DFT results

Compound  Space group  System  experiment  Method  Calculated energy band gap [eV]
LiMgAsO₄  Cmcm, no. 63  -  -  HSE  5.45
C₉H₇BrN₂O  P2₁/c, no. 14  -  -  r²SCAN+rVV10  3.21
B5PAsSb3  R3m  +1.5% biaxial strain in the (10-10) plane, other dimensions held  -  B3LYP  1.70
Nb₃Fe₂Ni  I4/mmm, no. 139  -  -  GGA-PBEsol  0.00
Li₂Be₅P₄  P4̄2m, no. 111  -  -  TASK  1.69
YCuSnSe3  Ama2  -  -  GGA-PBEsol  0.93
rock-salt HgO  Fm3̄m, no. 225  -  HgO (Pnma): band gap 2.15 eV (300 K)  r²SCAN  0.00
Ga₂HfS₄  P3m1, no. 156  -  -  DD-RSH-CAM with spin-orbit coupling  1.71
ordered Mg₁.₅Zn₀.₅Pt  Pnma, no. 62  -  -  r²SCAN  0.00
AgAlO₂  P6₃/mmc, no. 194  -  AgAlO2 (Pna21): band gap 2.95 eV (powder)  HSE  2.84
La₂SeO₅  Aem2, no. 39  -  -  DD-RSH-CAM  6.22
Na₅AuO₂(CO₃)  Pmm2, no. 25  -  -  HSE  3.13